Calculated properties

Sc2Pd (space group P-62m) by DFT-r2SCAN → plasma frequency 2.38 eV, square root of the mean-square Fermi velocity 1.94 ×10⁵ m/s, λ × ρ_0 20.0 ×10⁻¹⁶ Ω m², smallest intraband plasma frequency 1.56 eV, largest principal value of ω_p 3.48 eV, ρλ product along the best axis 11.1 ×10⁻¹⁶ Ω m²
C16H8Br2F4N2 (space group P-1) by r²SCAN+rVV10 → average QTAIM atomic volume of C 9.6 Å3, average QTAIM atomic volume of H 6.4 Å3, average QTAIM atomic volume of N 14.8 Å3, average QTAIM atomic volume of Br 33.2 Å3, average QTAIM atomic volume of F 16.0 Å3
PbCd2SnTe4 (space group Pmmm) by HSE12s → electronic DOS in a window of about ±0.2 eV centered on the Fermi energy 0.131 states/eV per atom
CsWO2F3 (space group Imma) by DFT-r2SCAN → minimum tungsten–oxygen bond distance d_min 1.72 angstrom, minimum tungsten–fluorine bond distance d_min 1.90 angstrom, minimum cesium–oxygen bond distance d_min 3.05 angstrom
LaAgZn2 (space group Fm-3m) by MS2 → electronic DOS in a window of about ±0.2 eV centered on the Fermi energy 0.420 states/eV per atom, ⟨v_F⟩ 4.815 10⁵ m/s
potassium tin tribromide (KSnBr3) (space group Cmcm) by r²SCAN+rVV10 shifted to the HSE06 gap → refractive index n_a at 589 nm 2.23, b-axis refractive index at 589 nm 2.20, real part of the refractive index for E ∥ c at 589 nm 2.36
CuFeRh4Se8 (space group F-43m) by DFT-r2SCAN → ΔH_f -0.49 eV per atom
Zr2NbGe (space group P4/mmm) by DFT-r2SCAN → ΔH_f -0.41 eV per atom
wurtzite zinc oxide (space group P63mc), O-site Si (Si_{O}) by r²SCAN with HSE06 band edges (remark: further charges may be stable) → zero-phonon line energy E_ZPL for capture of a hole by the defect with charge +2 1.62 eV, E_rel (h⁺ capture at q = +2) 0.75 eV, average phonon energy for hole capture in charge state +2 48 meV, lower limit on the Huang–Rhys factor for hole capture by a center of charge +2 15.6, PL band maximum ħω_max for radiative capture of a VBM hole in charge state +2 0.87 eV
Rh2O3(II)-type ferric oxide by Boltzmann equation in r²SCAN+U → coherence fraction κ_C/κ_L at 300 K (r2SCAN+U, BTE) 8.44 %, average frequency-normalised phonon broadening at 300 K at the r2SCAN+U level 2.3 %
amorphous Sb26Ge8S66 by r²SCAN+rVV10 (remark: a learned potential made the glass; this method failed its lab check; its conductivities tend to be low) → thermal conductivity at 100 K from Allen-Feldman theory 0.150 W m-1 K-1, thermal conductivity at 150 K from Allen-Feldman theory 0.166 W m-1 K-1, thermal conductivity at 200 K from Allen-Feldman theory 0.174 W m-1 K-1, thermal conductivity at 250 K from Allen-Feldman theory 0.178 W m-1 K-1, thermal conductivity at 400 K from Allen-Feldman theory 0.183 W m-1 K-1, thermal conductivity at 500 K from Allen-Feldman theory 0.185 W m-1 K-1
GdPt (space group Pnma) by r²SCAN0 → lattice parameter a 7.141 angstrom, b 4.534 angstrom, c 5.595 angstrom; vs experimental value: a = 7.088, b = 4.499, c = 5.591 Å (polycrystal, diffraction, on the paper's own axes)
Cs3KRu2O8 (space group P-3m1) by DFT-r2SCAN → hull distance 1 meV per atom, E_coh 4.23 eV per atom, density ρ 4.26 g/cm3
Na3Ca2BiO6 (space group Fddd) by DFT-HSE06 → theoretical band gap E_g 3.35 eV
NbAg2 (space group P6/mmm), external pressure of 12 GPa by MS0 → electronic DOS in a window of about ±0.2 eV centered on the Fermi energy 0.264 states/eV per atom, ⟨v_F⟩ 6.080 10⁵ m/s
beta-pyrochlore RbOs2O6 by DFT-r2SCAN → ΔH_f -1.34 eV per atom
Ti2V3Mo (space group R-3m) by TM → electronic DOS in a window of about ±0.2 eV centered on the Fermi energy 1.668 states/eV per atom
Rh3Ir2Cu (space group P4/mmm) by DFT-r2SCAN → ΔH_f 0.01 eV per atom
FeScO3 (space group P63cm) by r²SCAN+U → K_0 187 GPa
Mg2NiZn (space group Imm2) by DFT-r2SCAN → CIE L* 82, CIE 1976 a* coordinate -5, CIELAB b* -5, C* 7
Zr2In (space group C2/m) by DFT-r2SCAN → interstitial electron count per f.u. 0.13
KPaV2O8 (space group P-3m1) by DFT-r2SCAN → bulk-to-shear modulus ratio 1.79, longitudinal speed of sound 3.70 km s⁻¹, transverse elastic wave velocity v_t 2.09 km s⁻¹, Debye-averaged speed of sound 2.33 km s⁻¹, θ_Debye 264 K, κ_min 0.64 W m-1 K-1
IrWSe4 (space group Cm) by r²SCAN+rVV10 → mean atomic volume 21.6 Å3/atom
cubic calcium fluoride by DFT-PBE → ΔH_f -3.92 eV per atom; vs experimental value: formation enthalpy -4.2425 eV/atom (fluorite, 298.15 K)
LiAuS2(100) surface (space group C2/m), slab thickness = 10.1 Å by AM05 → E_vac − E_VBM 5.81 eV
Rb4KPu3O12 (space group Im-3m) by DFT-r2SCAN → hull distance 0.0 meV per atom, E_coh 4.86 eV per atom, density ρ 6.49 g/cm3, E_form (SOC) -2.549 eV per atom
CaNiIrGa2 (space group I-4m2) by DFT-r2SCAN → modulus of rigidity 44.2 GPa, elastic modulus 116 GPa, negative ratio of transverse to axial strain 0.31, density ρ 8.26 g/cm3, bulk modulus B 102 GPa, elastic anisotropy index Aᵁ 0.29
β-tantalum oxynitride, missing O atom (V_{O}), optimal growth conditions for forming the defect by r²SCAN with HSE06 band edges (remark: further charges may be stable) → formation energy ΔE_f with the Fermi level at the center of the bandgap 0.25 eV
TmCu3I3Cl3 (space group P-31m), H interstitial (H_{i}) by the study of a defect (r²SCAN+rVV10, against HSE06's band edges) → energy of formation of the defect with the Fermi energy at the gap centre, in the growth limit that favours it 1.03 eV, H⁺ interstitial formation energy at the valence band edge 1.47 eV
La2MgGaS5 (space group Cmc21) by DFT-r2SCAN → magnesium electric field gradient (V_zz) 0.42 ×10²¹ V/m², η_Q(Mg) 0.70, Mg quadrupolar coupling constant C_Q (absolute value) 2.03 MHz, max. NQR freq. (Mg) 0.563 MHz, gallium electric field gradient (V_zz) 4.71 ×10²¹ V/m², η_Q(Ga) 0.55
CaMg12Zn5 (space group Immm) by DFT-r2SCAN → Zn–Zn nearest-neighbor distance 2.48 angstrom, minimum magnesium–zinc bond distance d_min 2.74 angstrom, minimum calcium–magnesium bond distance d_min 3.18 angstrom
AgCeCu2 (space group P63/mmc) by MS1 (remark: doubtful) → spin polarization near the Fermi level 67.21 %